Simulation summary

| Compound | Symmetry | System | experimental value | Method | Result |
|---|---|---|---|---|---|
| Cu2 K1 S2 | P42/m, No. 84 | - | - | r2SCAN+rVV10 | energy of formation -0.6 eV/atom |
| Fe2VAl | Fm-3m | double counting: fixed, kelvin: 600 | - | PBEsol+DMFT at 600 K with a fixed double counting, paramagnetic | paramagnet's gap by DMFT 0.0 eV; paramagnet's largest lasting local moment along one axis by DMFT 0.0 μB; largest instantaneous local moment along one axis by DMFT 1.75 μB |
| Ca1 Cd1 F4 | R-3m, No. 166 | - | - | DFT (r2SCAN) | net moment 0.0 μB/atom |
| Bi1 N1 Yb3 | Pm-3m, No. 221 | - | - | DFT (r2SCAN) | density 11.05 g/cm³; cohesive energy 3.85 eV/atom; states at Fermi level 0.82 per eV per atom |
| L12 MgAg3 | - | - | - | EAM (force field) | lowest optical phonon at the zone centre (negative if imaginary) 103.1 cm⁻¹ |
| As1 Cs2 P2 | Fmmm, No. 69 | - | - | DFT (r2SCAN) | density 3.55 g/cm³; energy above competing phases 14 meV/atom; cohesive energy 2.79 eV/atom |
| hexagonal antiperovskite LiBa3N | - | - | - | r2SCAN+rVV10 | spin polarisation of the current, negative for the minority spin 12 %; root-mean-square Fermi velocity 4.16 10⁵ m/s; lowest plasma frequency of any direction 2.35 eV; resistivity times mean free path 31.7 10⁻¹⁶ Ω m²; resistivity times mean free path, along the best axis 29.6 10⁻¹⁶ Ω m²; resistivity times mean free path, along the worst axis 36.9 10⁻¹⁶ Ω m² |
| O6 Rh1 Sc3 | R-3, No. 148 | start: r²SCAN | - | GW (G0W0@r2SCAN) | calculated band gap 3.8 eV |
| C2 Si1 W1 | P3m1, No. 156 | - | - | DFT-LDA | density of states within about 0.2 eV of the Fermi level 0.256 states/eV per atom; mean Fermi velocity 4.671 10⁵ m/s |
| Bi1 Cl2 F1 | P21/m, No. 11 | - | - | r2SCAN+rVV10 | lowest optical vibration at Γ 13 cm⁻¹; highest vibration at Γ, with the longitudinal shift 378 cm⁻¹; mean frequency of the polar vibrations 39 cm⁻¹ |
| GeS2 (germanium disulfide) | Pnma, No. 62 | gap: HSE06, wavelength: 589, thickness: 500 | - | r2SCAN with independent particles and HSE06's gap, at 589 nm | refractive index at 589 nm, if that lies below the direct gap 2.43; birefringence at 589 nm, if that lies below the direct gap 0.037 |
| Br4 Gd2 S2 Sn1 | P-3m1, No. 164 | - | - | r2SCAN+rVV10 | calculated band gap 2.2 eV |
| alpha-HgI2 | P42/nmc | - | density = 6.4 g/cm³ (α, tetragonal), cohesive energy = 91.1 kcal/mol (298 K) | r2SCAN+rVV10 | density 6.25 g/cm³; energy above competing phases -67 meV/atom; cohesive energy 1.54 eV/atom |
| F2 N3 Rb3 | C2/m, No. 12 | - | - | DFT (r2SCAN) | net moment 0.0 μB/atom |
| As1 K2 Rb1 | Fm-3m, No. 225 | temperature: 600, doping: 21 | - | DFT (r2SCAN) | peak power factor with electrons at 600 K for 10 fs along the best axis 4.5 μW/(cm K²); conductivity mass with 10²¹ holes per cm³ at 600 K 2.82 mₑ; complexity factor with 10²¹ holes per cm³ at 600 K 2.6; peak power factor with holes at 600 K for 10 fs along the best axis 44.6 μW/(cm K²) |
| BiCdO2I | Amm2 | - | BiCdO2I (alloy, I4/mmm): band gap = 2.52 eV (nanostructure, optical absorption edge) | HSE06+D3 | calculated least direct gap 2.97 eV; density 7.66 g/cm³ |